GW (G0W0@r²SCAN) gives silicon(IV) oxide in #180 a computed direct band gap of 9.69 eV, a renormalisation factor Z at the valence-band maximum of 0.82 and a QP renormalization factor Z$_{CBM}$ of 0.88. When SiO2 (P42/mnm) is measured, the optical gap is 8.75 eV (single crystal, 290 K, optical absorption threshold).

DFT-r2SCAN predicts that AgPuMo$_2$O$_8$ in #82 has a magnetic polarization J of 0.36 T.

r²SCAN+rVV10 predicts that Sn substituting for Al (site 2 of 5) in In2Al5As7 in Cm (1 in 15) (remark: doubtful) has an energy of substitution of 1.96 eV.

r²SCAN+rVV10 predicts that amorphous Hf oxynitride with 48% N (remark: a learned potential made the glass) has an isochoric specific heat capacity from harmonic phonons at 500 K of 0.287 J g⁻¹ K⁻¹ and an isochoric specific heat capacity from harmonic phonons at 600 K of 0.296 J g⁻¹ K⁻¹.

DFT-r2SCAN gives Nb$_6$PtGa in #139 a V$_{zz}$(Ga) of -5.64 ×10²¹ V/m², an EFG asymmetry parameter η at the Ga site of 0.00, an abs(C$_Q$) for Ga of 23.3 MHz and a highest Ga NQR frequency of 11.7 MHz.

DFT-r2SCAN predicts that Y$_2$IrGa in #11 has an elastic constant C$_{11}$ of 114 GPa, an elastic constant C$_{12}$ of 84.9 GPa, an elastic constant C$_{13}$ of 67.3 GPa, an elastic constant C$_{22}$ of 120 GPa, an elastic constant C$_{23}$ of 85.5 GPa and an elastic constant C$_{33}$ of 94.8 GPa.

r²SCAN+U gives BaErFe$_4$O$_7$ in #5 a Ba 5p electron count per atom (filled states) of 5.9, a mean energy of the filled barium 5p states measured from the valence band edge of -12.89 eV, an Er 5d electron count per atom (filled states) of 1.2, a mean energy of the filled erbium 5d states measured from the valence band edge of -4.54 eV, a Fe 3d electron count per atom (filled states) of 6.1 and a mean energy of the filled iron 3d states measured from the valence band edge of -4.67 eV.

DFT-r2SCAN predicts that Zn$_5$Ga$_4$ in #139 has a mean atomic volume of 16.4 Å³/atom.

r²SCAN+U+rVV10 predicts that Cu(HSeO$_3$)$_2$·2H$_2$O in #14 has a distance to the convex hull of 0.0 meV atom⁻¹ and a theoretical density of 3.47 g cm⁻³.

r²SCAN+rVV10 with HSE06 band edges predicts that Cd on Hg's site in HgCd3Se4 in Pmn21 (in the growth that favours it most) has an E$_{form}$ at the VBM (q = 0) of -0.09 eV.

DFT-HSE06 predicts that Ni on In's site in AgBi2InS5 in Cmc21 (remark: further charges may be stable) has an ε(−/2−) − E$_v$ of 1.76 eV and an E$_c$ − ε(−/2−) of 0.10 eV.

DFT-r2SCAN predicts that Ca$_2$VN$_3$ in #15 has a total (electronic + ionic) dielectric constant of 16.6.

PET-MAD-S 1.6 (machine-learned potential) gives InGa$_4$P$_2$Sb$_3$ in #160 (remark: without LO-TO splitting) a top zone-centre optical mode of 356 cm^-1.

Meep, on r²SCAN predicts that C15 TiCr$_2$ has an image contrast of the mask's dense lines of 91.9 % and a mask ΔBF between two pitches of 15.0 nm.

DFT-PBEsol predicts that Sr$_2$SSe in #123 has a lowest zone-center optical phonon frequency (negative if imaginary) of 74.06 cm^-1, a mean high-frequency relative permittivity of 5.119, an average lattice thermal conductivity at 300 K of 8.075 W/m-K, a lattice thermal conductivity perpendicular to the c axis at 300 K of 8.269 W/m-K, a κ$_L$ along the c axis at 300 K of 7.688 W/m-K and an orientation-averaged phonon thermal conductivity at 300 K for isotopically pure material of 8.240 W/m-K.

PET-MAD-S 1.6 (machine-learned potential) gives Sn2Si3C4Ge in P3m1 (-0.5% uniaxial strain along [11-20]) a lowest zone-center optical phonon frequency (negative if imaginary) of 75.99 cm^-1.

DFT-r2SCAN predicts that Y$_2$NiS in #63 has an intensity reflection coefficient at 450 nm of 42 %, an intensity reflection coefficient at 550 nm of 50 %, an intensity reflection coefficient at 633 nm of 58 % and an intensity reflection coefficient at 650 nm of 58 %.

DFT-r2SCAN predicts that Ba$_2$WO$_5$ in #62 has a distance to the convex hull of 0.0 meV atom⁻¹, an atomisation energy per atom of 6.23 eV/atom, a theoretical density of 7.28 g cm⁻³ and a formation energy with SOC of -2.944 eV/atom.

DFT-r2SCAN gives Li$_2$CoGeS$_4$ in #7 a VB1–VB2 splitting in the spin channel of the VBM of 0.00 eV.

DFT (LDA) predicts that L12 HfPt$_3$ in #221 (-1.5% biaxial strain in the (001) plane) has a computed band-gap energy of 0.00 eV.

GFN1-xTB (tight binding) gives zirconium triselenide in #11 (+1% uniaxial strain along [010]) a lowest zone-center optical phonon frequency (negative if imaginary) of 46.23 cm^-1.

DFT-HSE06 gives TiWVC$_3$ in #156 a lowest zone-center optical phonon frequency (negative if imaginary) of 110.4 cm^-1.

DFT-r2SCAN gives Sc$_2$Zn$_3$Al in #194 a shear modulus of elasticity of 64.5 GPa, an E of 157 GPa, a Poisson's ratio of 0.22, a theoretical density of 5.15 g cm⁻³, a modulus of hydrostatic compression of 92.3 GPa and a universal anisotropy index (5G_V/G$_R$ + K$_V$/K$_R$ − 6) of 0.01.

r²SCAN with HSE06 band edges gives V vacancy in brannerite-type ZnV2O6 in C2/m (remark: further charges may be stable) a luminescence band width at 300 K for capture of a hole by the defect with charge -5 of 0.44 eV.